Calculated properties

BaP₂O₄H₄ in Ccce, orthorhombic, +1% strain applied along the [001] axis; G0W0+BSE; E_B of the lowest-lying direct exciton 1.328 eV; lowest dipole-allowed exciton energy 6.408 eV; refractive index at λ = 589 nm from the Bethe–Salpeter equation 1.720
Li₅Br₄F in R3̄m, rhombohedral; HSE06+BSE; E_B of the lowest-lying direct exciton 0.554 eV; lowest dipole-allowed exciton energy 5.120 eV; refractive index at λ = 589 nm from the Bethe–Salpeter equation 1.940
RbTaF₆ in Fm3̄m, cubic, +2% uniaxial deformation along [001], cell otherwise fixed; HSE06+BSE; E_B of the lowest-lying direct exciton 4.941 eV; lowest dipole-allowed exciton energy 5.117 eV; refractive index at λ = 589 nm from the Bethe–Salpeter equation 1.385
γ-SeO₂; HSE06+BSE; E_B of the lowest-lying direct exciton 1.009 eV; lowest dipole-allowed exciton energy 4.259 eV; refractive index at λ = 589 nm from the Bethe–Salpeter equation 2.206 [measured: SeO2 (P42/mbc): refractive index = 1.76 (at 589 nm)]
PbTi₃O₇ in P2₁/m, monoclinic; evGW0+BSE; E_B of the lowest-lying direct exciton 0.443 eV; spectral reflectance at 589 nm 15.87 %; RI at 589 nm 2.324
Fr2AsOF5 in I4mm, -2.4% uniaxial strain along [110]; HSE06+BSE; E_B of the lowest-lying direct exciton 2.570 eV; refractive index at λ = 589 nm from the Bethe–Salpeter equation 1.577
BaTiV₂O₈ in P3̄m1, trigonal, lattice parameters set to BaHfV₂O₈ values; HSE06+BSE; E_B of the lowest-lying direct exciton 0.816 eV; refractive index at λ = 589 nm from the Bethe–Salpeter equation 2.251
MgC₂ in P4₂/mnm, tetragonal, +1% (001) biaxial strain, out-of-plane dimension fixed; HSE06+BSE; E_B of the lowest-lying direct exciton 0.459 eV; refractive index at λ = 589 nm from the Bethe–Salpeter equation 2.096
GaPO₄ in I4̄, tetragonal, +0.5% strain applied along the [110] axis; HSE06+BSE; E_B of the lowest-lying direct exciton 1.409 eV; lowest dipole-allowed exciton energy 6.128 eV; refractive index at λ = 589 nm from the Bethe–Salpeter equation 1.606 [measured: unstrained GaPO4 (quartz type, P3121): refractive index = 1.603 (at 589 nm)]
M'-LuTaO4 in P2/c; HSE06+BSE (remark: doubtful); E_B of the lowest-lying direct exciton 1.089 eV; lowest dipole-allowed exciton energy 5.194 eV; refractive index at λ = 589 nm from the Bethe–Salpeter equation 2.205
Mg2ZrO4 in C2/m; HSE06+BSE; E_B of the lowest-lying direct exciton 0.883 eV; lowest dipole-allowed exciton energy 5.036 eV; refractive index at λ = 589 nm from the Bethe–Salpeter equation 1.909
LiH3S2 in C2/m; HSE06+BSE; E_B of the lowest-lying direct exciton 1.026 eV; lowest dipole-allowed exciton energy 4.239 eV; refractive index at λ = 589 nm from the Bethe–Salpeter equation 2.010
BeO in P6₃/m, hexagonal, under 1.5 GPa; HSE06+BSE; E_B of the lowest-lying direct exciton 0.806 eV; lowest dipole-allowed exciton energy 7.561 eV; refractive index at λ = 589 nm from the Bethe–Salpeter equation 1.684 [measured: BeO (hexagonal, P63mc) at ambient pressure: refractive index = 1.719 (293 K); BeO (wurtzite, P63mc) at ambient pressure: exciton binding energy = 175 meV]
SnO₂ in P6₂22, hexagonal; G0W0+BSE; E_B of the lowest-lying direct exciton 0.987 eV; lowest dipole-allowed exciton energy 3.695 eV; refractive index at λ = 589 nm from the Bethe–Salpeter equation 1.738 [measured: SnO2 (cassiterite, P42/mnm): refractive index = 1.9968 (at 589 nm, anisotropic crystal); SnO2 (rutile, P42/mnm): exciton binding energy = 0.033 eV (single crystal, 1.3 K, Rydberg of series n = 2 to 5, exciton absorption series)]
anatase TiO₂, -1.5% strain applied along the [100] axis; HSE06+BSE; E_B of the lowest-lying direct exciton 0.371 eV; lowest dipole-allowed exciton energy 3.713 eV; strong-absorption onset (α = 10 μm⁻¹) 3.567 eV; spectral reflectance at 589 nm 19.08 %; RI at 589 nm 2.551 [measured: TiO2 (I41/amd): exciton binding = 0.18 eV (for the direct exciton, relative to the direct gap, at 20 K, by photoemission and ellipsometry, on an n-doped single crystal); unstrained TiO2 (anatase, I41/amd): refractive index = 2.554 (at 589 nm)]
CH₅NO₂ in Pc, monoclinic, under 1 GPa; HSE06+BSE; E_B of the lowest-lying direct exciton 3.568 eV; refractive index at λ = 589 nm from the Bethe–Salpeter equation 1.616
zircon LuVO₄; HSE06+BSE (remark: doubtful); E_B of the lowest-lying direct exciton 1.060 eV; refractive index at λ = 589 nm from the Bethe–Salpeter equation 2.173
wolframite-type ScTaO4 in P2/c, +1.5% biaxial strain in the (010) plane; HSE06+BSE; E_B of the lowest-lying direct exciton 0.594 eV; refractive index at λ = 589 nm from the Bethe–Salpeter equation 2.267
H8N2ClF in F-43m, at 7.5 GPa; HSE06+BSE; E_B of the lowest-lying direct exciton 0.878 eV; lowest dipole-allowed exciton energy 7.267 eV; refractive index at λ = 589 nm from the Bethe–Salpeter equation 1.726
Sr₂TeI₂ in P3̄m1, trigonal, +2% equibiaxial strain in (0001); HSE06+BSE; E_B of the lowest-lying direct exciton 0.580 eV; lowest dipole-allowed exciton energy 3.516 eV; refractive index at λ = 589 nm from the Bethe–Salpeter equation 2.364
SbCl₃ in Ama2, orthorhombic; HSE06+BSE; E_B of the lowest-lying direct exciton 0.671 eV; lowest dipole-allowed exciton energy 3.362 eV; refractive index at λ = 589 nm from the Bethe–Salpeter equation 2.278
AlVO4 in Cmcm; HSE06+BSE; E_B of the lowest-lying direct exciton 1.573 eV; lowest dipole-allowed exciton energy 3.361 eV; refractive index at λ = 589 nm from the Bethe–Salpeter equation 2.046
HfTiGe₂O₈ in Imm2, orthorhombic, +1.5% equibiaxial strain in (001); HSE06+BSE; E_B of the lowest-lying direct exciton 0.537 eV; refractive index at λ = 589 nm from the Bethe–Salpeter equation 2.205
K₂CO₃ in P6₃/mcm, hexagonal; HSE06+BSE; E_B of the lowest-lying direct exciton 2.558 eV; refractive index at λ = 589 nm from the Bethe–Salpeter equation 1.626 [measured: K2CO3 (monoclinic): refractive index = 1.531 (at 589 nm, single value listed)]